Computed values

| formula | symmetry | functional | result | measured |
|---|---|---|---|---|
| monoclinic InMnRb$_6$O$_6$ | P2$_1$, no. 4 | r²SCANh | computed least direct gap 2.21 eV; computed band gap with spin-orbit coupling 2.20 eV; density 4.36 g/cm³; energy above competing phases 16 meV/atom | - |
| triclinic BiAg$_2$IO$_6$ | P$\bar{1}$, no. 2 | hybrid DFT (HSE06) | computed least direct gap 2.42 eV | - |
| monoclinic ScLiRbBr$_5$ | C2/c, no. 15 | hybrid DFT (HSE06) | computed least direct gap 4.29 eV; computed band gap with spin-orbit coupling 4.21 eV | - |
| BaBi2O6 | Fddd | hybrid DFT (HSE06) | computed least direct gap 2.50 eV; computed band gap with spin-orbit coupling 2.54 eV; computed least direct gap with spin-orbit coupling 2.54 eV | BaBi2O6 (P-31m): band gap = 2.6 eV (powder, 295 K, diffuse reflectance); BaBi2O6 (P-31m): optical gap = 1.93 eV (diffuse reflectance) |
| Cs2SrVI6 | Fm-3m | hybrid DFT (HSE06) | computed least direct gap 3.67 eV; computed band gap with spin-orbit coupling 3.64 eV | - |
| CeH₂O₆P₂ | P3̄m1 | hybrid DFT (HSE06) | computed least direct gap 3.24 eV; computed band gap with spin-orbit coupling 3.15 eV | - |
| orthorhombic CdAgRb$_2$Br$_5$ | Cmc2$_1$, no. 36 | hybrid DFT (HSE06) | computed least direct gap 3.13 eV; computed band gap with spin-orbit coupling 3.11 eV | - |
| orthorhombic HfZnMgO$_4$ | Imma, no. 74 | hybrid DFT (HSE06) | computed least direct gap 5.07 eV; computed band gap with spin-orbit coupling 5.06 eV; computed least direct gap with spin-orbit coupling 5.06 eV | - |